First-principles data

Q: What does vdW-DF-cx give for GaScN2 (P3m1, No. 156) (on the lattice of GaAlN2)?
A: The calculated lowest direct band-gap energy E_dir is 3.143 eV.

Measurements on unstrained Ti (P63/mmc) find a volume of 17.66 Å³/atom (diffraction).
Task: estimate the GGA-PBEsol result for hexagonal close-packed titanium (+3% biaxial strain in the (0001) plane).
Answer: average volume per atom 17.3 Å³/atom

Task: estimate the r²SCAN result for TiMoSi (P-62m, No. 189).
Answer: net magnetic moment μ 0.00 μ_B/atom

When SnS (phase not stated) is measured, the band gap is 1.11 eV (77 K, optical absorption).
Q: What does HSE06 give for tin monosulfide (Cmc21, No. 36)?
A: The calculated band gap is 0.48 eV.

In the lab, FeO (R-3m) shows a volume of 10.05 Å³/atom (10 K, diffraction).
Task: estimate the r2SCAN+rVV10 result for iron(II) oxide (P42/mmc, No. 131).
Answer: average volume per atom 11.3 Å³/atom

Q: What does r²SCAN give for a neutral missing Ag atom in Ag2Au3S5 (C2/m, No. 12) (Ag-rich)?
A: The energy of formation is 1.19 eV.

Q: What does GGA-PBE give for O substituting for N (next to 4 Ga) in InGaN2 (R3m) (6.25% O)?
A: The unit-cell edge length a is 3.405 angstrom, the unit-cell parameter c is 33.58 angstrom, the average of the 4 shortest interatomic distances from the doping site is 2.124 angstrom and the ΔV_atom/V_atom is 0.956 %.

Q: What does r2SCAN+rVV10 give for Rh4H3 (Pm-3m, No. 221)?
A: The formation energy per atom is 0.06 eV/atom.

In the lab, GeTe (R3m) shows a formation enthalpy of -7.8 kcal/mol (298 K).
Q: What does PBEsol+SOC give for α-GeTe (R3m) (remark: doubtful: it includes the strain energy of another functional's geometry)?
A: The formation energy per atom is -0.07 eV/atom.

Q: What does GGA-PBE give for fluorite-type PtGa2 (Fm-3m) (+1% biaxial strain in the (110) plane) (remark: doubtful)?
A: The strain energy is 1.992 meV/atom.

Q: What does GGA-PBE give for HfSiC2 (R3m, No. 160) (+1% biaxial strain in the (0001) plane, other dimensions held)?
A: The calculated lowest direct band-gap energy E_dir is 1.279 eV.

Task: estimate the GGA-PBEsol result for AuCu3-type ScIn3 (Pm-3m, No. 221).
Answer: λ_ep 0.511 and electron mean free path λ (300 K) 8.505 nm

In the lab, Sr2TiO4 (I4/mmm) shows a thermal conductivity of 2.9 W/(m K) (film, 200 nm, along c, 295 K, time-domain thermoreflectance).
Task: estimate the PET-MAD-S 1.6 (machine-learned potential) result for Ruddlesden-Popper strontium orthotitanate (I4/mmm, No. 139).
Answer: mean κ_lat (T = 300 K) 6.018 W m-1 K-1, basal-plane (⊥ c) lattice thermal conductivity at room temperature 6.724 W m-1 K-1, c-axis component of the lattice thermal conductivity tensor at room temperature 4.608 W m-1 K-1 and isotopically pure lattice thermal conductivity κ_pure at room temperature, averaged over x, y and z 6.039 W m-1 K-1

Task: estimate the r²SCAN result for Ti2ReMn3 (P63/mmc).
Answer: calculated band gap 0.00 eV

Task: estimate the r²SCAN result for Co2Si-type Pd2Sn.
Answer: formation energy per atom -0.53 eV/atom

Task: estimate the GGA-PBEsol result for LaRu2Si2 (I4/mmm).
Answer: average volume per atom 17.4 Å³/atom

Task: estimate the r2SCAN, of the electrons alone result for CaBeB2O5 (C2).
Answer: double refraction 0.105 and index of refraction (n) 1.690

Task: estimate the r²SCAN result for tetragonal LaPt2Ge2.
Answer: net magnetic moment μ 0.00 μ_B/atom

Q: What does PBE+D3(BJ) give for PtSTe (P3m1, No. 156)?
A: The calculated band gap is 0.00 eV.

Q: What does r²SCAN give for LiYCu2P2 (P-3m1, No. 164)?
A: The formation energy per atom is -0.91 eV/atom.

Q: What does r²SCAN give for Ru3SnC (Pm-3m, No. 221)?
A: The average volume per atom is 13.4 Å³/atom.

Q: What does WC give for the (100) GeSiO4 surface (Cmmm, No. 65) (9.2 Å film)?
A: The valence band maximum below the vacuum level is 7.80 eV.

Q: What does HSE06 give for Rb3Li3Sb2 (R-3m, No. 166)?
A: The calculated band gap is 1.63 eV.

Task: estimate the GGA-PBE result for lithium hexafluorohafnate (P-31m, No. 162).
Answer: density 4.91 g/cc, energy above the lowest-energy combination of other phases -50 meV/atom and cohesive energy (E_coh) 5.28 eV/atom